First-principles data

Crystal & Space group & System & Theory & Remark & Result & lab value \\
\hline
CdZnSe2 & Pmn21 & - & r2SCAN with spin–orbit coupling & - & σ/τ at zero doping and T = 900 K 0.0015 ×10¹⁸ per Ω m s & - \\
Pd2Ge on Si(111) & - & - & r2SCAN with HSE06 band edges & - & n-type barrier height 0.552 eV; p-type barrier height 0.567 eV & - \\
chalcopyrite BeSiAs2 & I-42d & - & GW (G0W0@r2SCAN) & - & calculated E$_{g}$ (direct) 1.96 eV; QP renormalization factor Z$_{VBM}$ 0.79; spectral weight of the quasiparticle peak at the CBM 0.80; calculated band gap with SOC 1.82 eV; calculated minimum direct band gap with spin-orbit coupling 1.87 eV & - \\
CsGdNb$_{6}$Cl$_{18}$ & R3, no. 146 & 155Gd Mössbauer effect & r2SCAN+rVV10 & - & isomer shift δ at the Gd site referred to a source embedded in SmPd$_{3}$ 0.54 mm/s; quadrupole coupling eQV_zz at the Gd site -0.82 mm/s; principal component of the electric field gradient at the gadolinium site -1.86 ×10²¹ V/m²; EFG asymmetry parameter η at the Gd site 0.00 & - \\
Mg$_{2}$Cd$_{2}$Te$_{3}$Se & C2, no. 5 & - & r2SCAN+rVV10 & - & C46 -0.1 GPa & - \\
ferroelectric sodium nitrite & - & - & HSE & - & calculated E$_{g}$ (direct) 4.55 eV & optical gap = 3.22 eV (77 K, optical absorption onset) \\
Ni$_{2}$BeSi$_{3}$ & P$\bar{4}$m2, no. 115 & - & r²SCAN & - & magnetic moment per atom 0.00 μB/atom & - \\
chalcopyrite-type CuPN$_{2}$ & - & +1.6% uniaxial strain parallel to [001] & HSE & - & calculated band-gap energy 3.48 eV & - \\
Zr2Co6B & Fm-3m & - & GGA-PBEsol & - & average DOS within approximately ±0.4 eV of the Fermi level 0.841 states/eV per atom; spin polarisation near the Fermi level -20.64 %; largest single-site spin moment (m$_{max}$) 0.440 μ_B & - \\
Nb2FeB2 & Cmmm & - & r²SCAN & - & CIE 1976 lightness 77; colour parameter a* 0.00; CIELAB b* (+ yellow, − blue) 1; colour coordinate C* (CIELAB) 1 & - \\
AlAs$_{3}$O$_{9}$ & Cc, no. 9 & - & r²SCAN & - & shear modulus μ 42.9 GPa; elastic modulus 104 GPa; Poisson's ratio ν 0.22; density ρ 3.88 g/cm³; bulk modulus of elasticity 58.6 GPa; universal elastic anisotropy (A$_{U}$) 0.47 & - \\
indium(III) telluride & Imm2, no. 44 & holes in the valence band & HSE06 with spin–orbit coupling & - & thermopower at 600 K for a doping level of 1e+18 cm⁻³ 577 uV/K; thermopower at 600 K for a doping level of 1e+19 cm⁻³ 381 uV/K; thermopower at 600 K for a doping level of 1e+20 cm⁻³ 194 uV/K; thermopower at 600 K for a doping level of 1e+21 cm⁻³ 44 uV/K & - \\
K2(NO2)(NO3) & Ima2 & - & r²SCAN & - & E$_{f}$ -1.00 eV atom⁻¹ & - \\
Ti$_{3}$Ta$_{2}$Al$_{3}$ & Immm, no. 71 & - & r²SCAN & - & C11 171 GPa; C12 147 GPa; C13 97.9 GPa; C22 166 GPa; C23 111 GPa; C33 198 GPa & - \\
Na$_{2}$Cr$_{2}$SbS$_{6}$ & C2/m, no. 12 & - & r²SCAN & - & N$_{v}$ at 300 K 1.7e+20 cm⁻³; VB1–VB2 splitting in the spin channel of the VBM 1.22 eV; magnitude of the VBM offset between spin channels 1.08 eV & - \\
Hf2RhIn & P4/mmm & - & r²SCAN & metallic, and in good metals electrons carry most of the heat & B/G ratio 2.41; longitudinal sound velocity 4.05 km/s; v$_{t}$ 2.09 km/s; average acoustic velocity 2.34 km/s; characteristic Debye temperature Θ 260 K; κ$_{L}$,min 0.64 W/(m K) & - \\
Li$_{2}$Pd(OH)$_{6}$ & P$\bar{3}$, no. 147 & - & r2SCAN+rVV10 & - & shortest O–H distance 0.98 Å; shortest Pd–O distance 2.00 Å; shortest Li–O distance 2.03 Å & - \\
cubic magnesium phosphide & - & Si$_{P}$ defect, 8a site at (0, 0, 0) & r2SCAN with HSE06 band edges & - & charge-state transition level (-1/0) referenced to the VBM 1.00 eV; charge-state transition level (-1/0) under the CBM 1.24 eV & - \\
ZrRuAl3 & Pm-3m & - & r²SCAN & - & real part of the dielectric function at 633 nm 2.8; ε$_{2}$ at 633 nm 20 & - \\
Cu$_{3}$Ag & P4/nmm, no. 129 & - & r²SCAN & - & interband contribution to ε$_{2}$ at 0.5 eV 17; interband contribution to ε$_{2}$ at 0.75 eV 12; interband contribution to ε$_{2}$ at 1 eV 5.1; interband contribution to ε$_{2}$ at 1.25 eV 2.3; interband contribution to ε$_{2}$ at 1.5 eV 1.7; interband contribution to ε$_{2}$ at 2 eV 6.1 & - \\
Zr2AsTe & P63/mmc & - & r²SCAN & metallic, and in good metals electrons carry most of the heat & B/G ratio 1.93; longitudinal sound velocity 4.94 km/s; v$_{t}$ 2.74 km/s; average acoustic velocity 3.05 km/s; characteristic Debye temperature Θ 320 K; κ$_{L}$,min 0.72 W/(m K) & - \\
Y$_{2}$CuGa$_{2}$ & C2/m, no. 12 & - & r²SCAN & - & mean Bader atomic volume of yttrium 16.9 Å3; mean Bader atomic volume of copper 19.5 Å3; mean Bader atomic volume of gallium 25.5 Å3 & - \\
La2AuO2 & I4/mmm & - & r²SCAN & - & La 5d partial density of states at the Fermi level per eV per La atom 0.35; La 4f partial density of states at the Fermi level per eV per La atom 0.052; Au 5d partial density of states at the Fermi level per eV per Au atom 0.026; O 2p partial density of states at the Fermi level per eV per O atom 0.027 & - \\
cubic LaCd(110)/monoclinic Pt$_{6}$Si$_{5}$(001) interface & - & - & r2SCAN+rVV10 & - & work of separation 2.92 J m-2; smallest cross-interface atomic separation 2.79 Å; work function of LaCd minus that of Pt$_{6}$Si$_{5}$ -1.87 eV & - \\